Computed values

crystal  space group  system  functional  remark  result  experiment
GeTe (germanium telluride)  Pmn2₁  -  r2SCAN+D4  -  heat of formation -0.04 eV atom⁻¹  GeTe (R3m): formation enthalpy = -33.5 kJ/mol
KHgSnF6  P1  -  DFT (r2SCAN)  -  magnetization M 0.00 μ_B/atom  -
ScPO₄ (scandium phosphate)  Cmcm  -  r2SCAN+D4  -  mass density 3.33 g/cm^3  ScPO4 (pretulite, I41/amd): density = 3.71 g/cm³ (calculated from X-ray cell)
LiNbO₂ (lithium niobite)  P6₃/mmc  -  PET-OMAD-S (machine-learned potential)  -  K0 154 GPa  -
CuO (cupric oxide)  P4₂/mmc  +1% uniaxial strain along [110]  AM05  without LO-TO splitting  highest Γ-point phonon frequency 547 cm⁻¹  unstrained CuO (monoclinic (tenorite), C2/c): highest zone-centre phonon = 625 cm⁻¹ (powder, 300 K, Raman spectroscopy)
HfTiO4  P21212  -  DFT (PBE)  -  theoretical maximum gap around the Fermi energy 2.612 eV; theoretical energy gap between occupied and unoccupied states 2.612 eV  HfTiO4 (orthorhombic, Pbcn): optical gap = 3.42 eV (film, annealed, indirect allowed transition, XPS Hf:Ti 0.38:0.62, optical absorption)
sphalerite zinc telluride  -  at 4.5 GPa  GW (G0W0 from PBE)  -  theoretical lowest direct bandgap 2.696 eV  ZnTe (zinc blende, F-43m) at ambient pressure: band gap = 2.25 eV
cubic indium arsenide  F4̄3m  -  DFT (PBE)  -  empirically predicted hardness HV 3.810 GPa; longitudinal wave velocity of the polycrystalline aggregate 3.929 km s⁻¹; transverse acoustic velocity vT in polycrystalline form 2.179 km s⁻¹; θD^el 233.5 K  microindentation hardness = 3.84 GPa, longitudinal speed of sound = 4.35 km/s, transverse speed of sound = 2.35 km/s, Debye temperature = 248 K (cubic, 300 K)
KHS  P4/nmm  -  DFT (r2SCAN)  -  heat of formation -0.87 eV atom⁻¹  KHS (R-3m): formation enthalpy = -63.2 kcal/mol (298 K)
nickel mercury tin sulfide (Ni₃HgSnS₂)  R3̄m  -  DFT (r2SCAN)  -  cell volume per atom 16.2 Å^3/atom  -
spinel Y₂MgSe₄  -  -  r2SCAN+rVV10  -  orientation-averaged dn/dp 9.06 10⁻³ per GPa; maximum stress-optic coefficient 6.56 per TPa; maximum acousto-optic figure of merit M2 for longitudinal waves 4.33 10⁻¹⁵ s³/kg; max. Brillouin FOM (n⁷p²/ρv) 197 10⁻⁹ m² s/kg  -
Tl7Sm6SnSe14  R-3  -  r2SCAN+rVV10  -  mass density 7.13 g/cm^3; signed distance to the hull of all other phases (positive above) 13 meV per atom  -
molybdenum iron arsenide (Mo₂Fe₃As)  P6₃/mmc  -  DFT (r2SCAN)  -  cell volume per atom 13.2 Å^3/atom  -
Si5P6O25  R-3  +3.6% biaxial strain in the (0001) plane, other dimensions held  HSE06@PBE  -  theoretical band gap Eg 7.03 eV  -
lithium aluminum nitride (Li₆AlN₃)  C2/m  -  DFT (PBE)  -  magnetization M 0.00 μ_B/atom  -
Ta2MoN3  P-6m2  -  PET-OMAD-S (machine-learned potential)  -  elastic stiffness c44 169.3 GPa; Poisson's ratio from the Hill-averaged bulk and shear moduli 0.264; longitudinal wave velocity of the polycrystalline aggregate 6.540 km s⁻¹; transverse acoustic velocity vT in polycrystalline form 3.706 km s⁻¹; θD^el 562.3 K  -